Calculated properties

Crystal  Space group  Case  Theory  Remark  Result  experiment
luzonite-type Ga₀.₇₅Al₀.₂₅As  -  -  PBEsol  -  lattice constant a 5.667 Å; density 4.889 g/cm³; mean distance to the nearest neighbour 2.454 Å  -
K3NiO2(O2)2  P-1  -  r2SCAN  -  formation energy -1.07 eV/atom  -
ordered AgBr₀.₅I₀.₅  C2/m  -  GFN1-xTB (tight binding)  -  hole mass (harmonic mean over directions) 0.495 m_e  -
Ba₂CdWO₆  Fm3̄m  lattice fixed to that of Ba₂MgWO₆  PBE0@PBE  -  calculated band gap 5.32 eV  -
L12 AgPt₃  -  -  PET-OMAD-S (machine-learned potential)  -  volume 15.3 Å³/atom  volume 14.83 Å³/atom (diffraction)
CaWP2  P63/mmc  -  r2SCAN+rVV10  -  volume 18.0 Å³/atom  -
VNi₂Pd₄Pt₃  P4/mmm  -  r2SCAN  -  density 13.92 g/cm³; energy above competing phases 26 meV/atom; cohesive energy 4.95 eV/atom; states at Fermi level 0.98 per eV per atom  -
matlockite PbFCl  -  -  PBEsol  without LO-TO splitting  highest zone-center phonon frequency 288 cm-1  -
KCaCo4As4  P4/mmm  no spin  r2SCAN  -  volume 17.9 Å³/atom  -
Mg2Si  Fm-3m  -1.2% uniaxial strain along [111]  r2SCAN  -  energy relative to the unstrained cell 1.157 meV/atom; uniaxial stress, positive in tension -1.476 GPa  -
zinc-blende AlP  F-43m  +1.6% uniaxial strain along [001]  PBEsol  -  calculated smallest direct gap 3.051 eV  unstrained AlP (zincblende, F-43m): smallest direct gap 3.62 eV (298 K)
AuGa2  Fm-3m  -  r2SCAN  -  phonon-limited resistivity at 300 K 10.2 μΩ cm  resistivity 12.9 μΩ cm (293 K, quoted from Jan and Pearson)